Computed values

compound	space group	system	experimental value	functional	result
TaRuN	P4/nmm	-	-	PET-OMat-S (machine-learned potential)	lowest optical phonon at the zone centre (negative if imaginary) 70.20 cm⁻¹
LiBrO3	Pnma	-	LiBrO3 (phase not stated): density = 3.62 g/cm³ (298 K, pycnometry)	DFT-r2SCAN	density 3.82 g/cm³; energy above competing phases 82 meV/atom; cohesive energy 2.92 eV/atom
NaIn2S3	P-3m1	-	-	r2SCAN+rVV10	width of the clear window above the lowest plasmon 1.17 eV; width of the hyperbolic range of photon energy 1.07 eV; chroma C* 4; lightness L* 49; redness a* -2; yellowness b* -3
tetragonal rubidium tetrafluoroborate	I4_1/amd	-	RbBF4 (Pnma): formation enthalpy = -1880 kJ/mol	DFT-r2SCAN	formation energy -3.25 eV per atom
zinc-blende ZnSe	-	(111) biaxial strain, ε = -2%	ZnSe (F-43m): hole mobility = 28 cm²/(V s) (300 K, undoped); unstrained ZnSe (F-43m): electron mobility = 600 cm²/(V s) (295 K)	PBEsol on HSE06 bands + spin-orbit coupling	electron mobility at 300 K (mean over directions) 831.6 cm²/(V s); electron mobility at 300 K (in the strained plane, on average) 808.9 cm²/(V s); electron mobility at 300 K (normal to the strained plane) 877.0 cm²/(V s); hole mobility at 300 K (mean over directions) 123.9 cm²/(V s); hole mobility at 300 K (in the strained plane, on average) 158.5 cm²/(V s); hole mobility at 300 K (normal to the strained plane) 54.65 cm²/(V s)
cubic RuRhAgCu	F-43m	-	-	DFT-PBEsol	density 11.24 g/cm³; mean distance to the nearest neighbour 2.621 Å; lattice constant a 6.053 Å; mean distance from the Cu site to its 8 nearest neighbours 2.621 Å
rhombohedral LiTh3AsO5	R-3m	-	-	DFT-r2SCAN	density 8.76 g/cm³; energy above competing phases 44 meV/atom; cohesive energy 7.06 eV/atom
MgO	Fm-3m	-1% biaxial strain in the (111) plane	unstrained MgO (Fm-3m): volume = 9.28 Å³/atom (77 K, diffraction)	PET-OMAD-S (machine-learned potential)	volume 9.2 Å³ per atom